## quadruple perovskite Mn$_7$LaO$_{12}$ in C2/m
r²SCAN+U results
magnetisation μ$_{0M}$: 1.55 T
spin polarization at E$_F$: 100 %
experimental value: net moment 0.2 μB/atom (a remanent moment, at a low temperature, by magnetisation measurements, on a polycrystal)

## Pt$_8$Rh$_2$Hf in C2/m
r2SCAN results
magnetisation μ$_{0M}$: 0.15 T
spin polarization at E$_F$: -1 %